r2SCAN+rVV10 run on AlPdTe2 (R3m, no. 160) finished: reflectance at a wavelength of 450 nm = 31 %, reflectance at a wavelength of 550 nm = 22 %, reflectance at a wavelength of 633 nm = 24 %, reflectance at a wavelength of 650 nm = 25 %
r2SCAN+rVV10 run on Al2Ga2Ca2Se7S (Pm, no. 6) finished: E_f = -1.25 eV/atom
GGA-PBEsol run on double perovskite BiErBa2O6, on the lattice of Ba2ErSbO6 finished: mean NN distance = 2.251 Å, ⟨d⟩ from the Bi site to its 6 NNs = 2.066 Å
rev-vdW-DF2 run on HfTiMoCo (F-43m) finished: density of states within about 0.2 eV of the Fermi energy = 0.935 states/eV per atom, avg. Fermi velocity v_F = 3.005 10⁵ m/s
PET-MAD-S 1.6 (machine-learned potential) run on In4GaP2As3 (Imm2, no. 44) finished: incompressibility = 61 GPa
r2SCAN shifted to the HSE06 gap run on IrNa2KN2 (Pnnm, no. 58) finished: direct absorption onset at α = 1 μm⁻¹ = 3.49 eV, calculated absorption threshold measured from the band-gap energy = 0.16 eV, direct absorption onset at α = 10 μm⁻¹ = 3.81 eV, direct absorption coefficient at 589 nm = 0.00 per μm, photovoltaic efficiency limit of a 0.5 μm film from direct optical transitions = 1.2 %
r2SCAN + spin-orbit coupling run on Al4ZnAs4Se (R3m, no. 160) finished: Seebeck coefficient at zero doping and 900 K with 1/τ(E) ∝ DOS(E) = -492 μV/K
LDA run on PbSe2 (Pa-3) finished: min. optical phonon freq. at Γ (imag. as negative) = 16.31 cm⁻¹
r²SCAN run on low cordierite Al4Mg2Si5O18, at 300 K finished: cubic anharmonic force as a percentage of the harmonic force at classical thermal displacements = 13, percent of heat-carrying phonon scattering due to four-phonon processes = 8, 100 × κ_C/(κ_P + κ_C) = 12
MGGAC run on Zn2IrSr (P63/mmc, no. 194) finished: density of states within about 0.2 eV of the Fermi energy = 0.513 states/eV per atom
r2SCAN+rVV10 shifted to the HSE06 gap run on PdCs4As2S8 (P-1, no. 2) finished: zero-frequency electronic refractive index = 2.08, clamped-ion dielectric permittivity ε(∞) = 4.33, 589 nm refractive index = 2.17, long-wavelength Δn = 0.196, birefringence at 589 nm = 0.240, Abbe's number = 15
r2SCAN+rVV10 run on C16H9BCl4F2N2O (P-1, no. 2) finished: carbon 2p occupation number per atom = 2.7, DOS-weighted average of E − E_VBM over occupied C 2p states = -5.38 eV, hydrogen 1s occupation number per atom = 0.7, DOS-weighted average of E − E_VBM over occupied H 1s states = -6.13 eV, boron 2p occupation number per atom = 1.1, DOS-weighted average of E − E_VBM over occupied B 2p states = -7.28 eV
PBEsol on HSE06 bands + spin-orbit coupling run on MgZnO2 (Pmmn), +1.5% biaxial strain in the (100) plane finished: electron mobility (directional average, 300 K) = 229.5 cm2/V·s, μ_n (∥ strain plane, avg., 300 K) = 241.7 cm2/V·s, electron drift mobility at 300 K, perpendicular to the strain plane = 205.2 cm2/V·s
r2SCAN+rVV10 run on Sr3Mg2CoO6 (C2) finished: volume = 15.1 Å³/atom
r²SCAN run on InIr2Y2 (C2/c, no. 15), 193Ir Mössbauer spectrum finished: δ_IS (Ir, rel. to Ir metal) = 1.46 mm/s
GGA-PBEsol run on Co2Pd2Ni3 (Imm2) finished: density of states within about 0.2 eV of the Fermi energy = 1.104 states/eV per atom, near-E_F spin polarization = -73.74 %, maximum atom-resolved spin moment = 1.885 Bohr magnetons
SCAN+rVV10 run on NpAl3 (Pm-3m), +4.5% uniaxial strain along [110], other dimensions held (remark: not the ground state) finished: density of states within about 0.2 eV of the Fermi energy = 2.195 states/eV per atom, avg. Fermi velocity v_F = 1.212 10⁵ m/s, near-E_F spin polarization = 77.47 %, maximum atom-resolved spin moment = 3.860 Bohr magnetons, strain-induced change in total energy = 19.51 meV/atom, longitudinal stress in uniaxial tension (+) or compression (−) = 6.933 GPa; vs measured: unstrained NpAl3 (Pm-3m): ordered moment = 1.3 μB (polycrystal, for Np, neutron diffraction and 237Np Mössbauer spectroscopy)
r²SCAN run on RbPO3 (Cmcm) finished: E_hull = 67 meV/atom, atomization energy per atom = 4.91 eV/atom, mass density = 2.91 g/cm^3
r²SCAN run on ScCo6Ge4 (P-6m2), (10-10) surface, ending in 2 Co over Ge finished: electron work function = 4.08 eV
GGA-PBEsol run on Mo5Nb(010) surface (C2/m, no. 12), 4.5 Å film finished: electron work function = 4.46 eV
GW (G₀W₀@PBE) run on Be2Cd2S3Se (R3m, no. 160) finished: calculated energy band gap = 2.64 eV
r²SCAN run on MnFeIr4Al2 (P4/mmm) finished: volume = 13.6 Å³/atom
Boltzmann equation in the hybrid HSE06 run on Al4GaSb5 (Imm2, no. 44) finished: HSE06 BTE fraction of phonon thermal conductivity arising from intermode tunneling at 300 K = 0.44 %, lattice thermal conductivity anisotropy ratio κ_max/κ_min at 300 K (BTE, HSE06) = 1.32, lowest directional lattice thermal conductivity at 300 K from the Boltzmann transport equation with HSE06 = 34.11 W/mK, mean relative phonon linewidth at 300 K (HSE06) = 0.3 %, average lattice thermal conductivity at 300 K from the Boltzmann transport equation (HSE06) = 39.55 W/mK
GGA-PBEsol run on CuNiMg2GeP (Pmm2, no. 25) finished: mass density = 5.06 g/cm^3, decomposition energy ΔE_d (compound minus competing phases) = 40 meV/atom, N(E_F) = 0.40 per eV per atom
LDA run on Pd2Ta (Immm, no. 71) finished: volume = 14.9 Å³/atom; vs measured: volume = 15.36 Å³/atom (diffraction)
HSE run on SnPdS (P213, no. 198) finished: calculated energy band gap = 0.35 eV
r2SCAN + spin-orbit coupling run on kyanite (Al2SiO5), conduction electrons finished: peak relaxation-time-normalized power factor at 300 K = 2.7 ×10¹⁰ W/(m K² s), peak relaxation-time-normalized power factor at 600 K = 7.5 ×10¹⁰ W/(m K² s), peak relaxation-time-normalized power factor at 900 K = 14 ×10¹⁰ W/(m K² s)
r2SCAN+rVV10 shifted to the HSE06 gap run on PaLi2Rb2Se4 (C2/m, no. 12) finished: RI at 589 nm (4° from the c axis) = 2.11, refractive index at 589 nm nearly normal to the bc plane = 2.20, n (E ∥ b, λ = 589 nm) = 2.22
r2SCAN+SOC run on Zr3HfZn4 (P4/mmm) finished: density of states within about 0.2 eV of the Fermi energy = 0.245 states/eV per atom
r²SCAN run on NpAgNaS3 (P21/m, no. 11) finished: m_e* along b = 4.3 m0, conduction-band effective mass along the [101] axis = 19 m0
r2SCAN + spin-orbit coupling run on SrLiSb (Pnma, no. 62) (remark: The undoped crystal's own electrons and holes change the coefficient by 10 μV/K or more up to 10¹⁸ per cm³ at 900 K, and the second set's often at heavier doping and lower temperature too. Those values hang on the gap, and on giving electrons and holes the same relaxation time. r2SCAN usually makes a gap too narrow. HSE06 gives these bands a gap of 1.01 eV) finished: ratio of a-axis electrical conductivity to relaxation time at 600 K without doping = 0.00080 ×10¹⁸ per Ω m s, ratio of a-axis electrical conductivity to relaxation time at 900 K without doping = 0.025 ×10¹⁸ per Ω m s, undoped electrical conductivity over relaxation time along the b axis at 600 K = 0.00097 ×10¹⁸ per Ω m s, undoped electrical conductivity over relaxation time along the b axis at 900 K = 0.033 ×10¹⁸ per Ω m s, intrinsic c-axis conductivity per unit relaxation time (σ_c/τ) at T = 600 K = 0.00053 ×10¹⁸ per Ω m s, intrinsic c-axis conductivity per unit relaxation time (σ_c/τ) at T = 900 K = 0.021 ×10¹⁸ per Ω m s
r²SCAN run on dibarium silicide (Pnma, no. 62), neutral Si vacancy, Si-rich finished: formation energy E_f = 1.58 eV